Calculated properties

A Mo_Ti center in TiTa5 (P2_1/m) (substituted fraction x = 1/4) was studied in r2SCAN, where its energy of substitution equals -0.6 eV.
Within r2SCAN, kotulskite (PdTe) (P63/mmc) (+2.4% biaxial strain in the (10-10) plane, other dimensions held) is found to have a lowest q = 0 optical phonon frequency ν_opt (minus sign if imaginary) of 58.60 cm⁻¹, an electron-phonon coupling parameter of 0.895 and an electronic MFP λe (T = 300 K) of 3.714 nm. Experimentally, unstrained PdTe (P63/mmc) has an electron–phonon coupling constant of 0.7 (polycrystal, by McMillan's formula, McMillan formula from Tc and a Debye temperature of 200 K).
Mg3Pt4Al7 (C2/m) was studied in r2SCAN, where its mean Bader atomic volume of magnesium equals 6.3 Å3, its mean Bader atomic volume of platinum equals 38.1 Å3 and its mean Bader atomic volume of aluminum equals 9.4 Å3.
TiPtSi2 (Pmn2_1) was studied in HSE12s, where its near-Fermi-level density of states (DOS, window half-width ≈ 0.4 eV) equals 0.338 states/eV per atom.
Within r2SCAN, AgCuZnSiTe4 (I-4) is found to have an E_form of -0.2 eV atom⁻¹.
FeCo4 (I4/mmm) was studied in r2SCAN, where its n(Fe 3d) per atom summed over filled states equals 6.7, its barycentre of the filled part of the Fe 3d band referenced to the Fermi energy equals -3.35 eV, its n(Co 3d) per atom summed over filled states equals 7.7 and its barycentre of the filled part of the Co 3d band referenced to the Fermi energy equals -3.19 eV.
Within r2SCAN, A15 V3Si (Pm-3n) is found to have a mean Bader atomic volume of vanadium of 11.2 Å3 and a mean Bader atomic volume of silicon of 17.6 Å3.
CsInF2Cl2 (P4/mmm) was studied in PBEsol, where its lowest q = 0 optical phonon frequency ν_opt (minus sign if imaginary) equals 47.76 cm⁻¹, its average high-frequency dielectric constant equals 2.765, its absorption edge at α = 10 μm⁻¹ equals 4.860 eV, its reflectivity R(λ = 589 nm) equals 7.612 %, its n(589 nm) equals 1.762 and its extinction coefficient at 589 nm equals 0.000.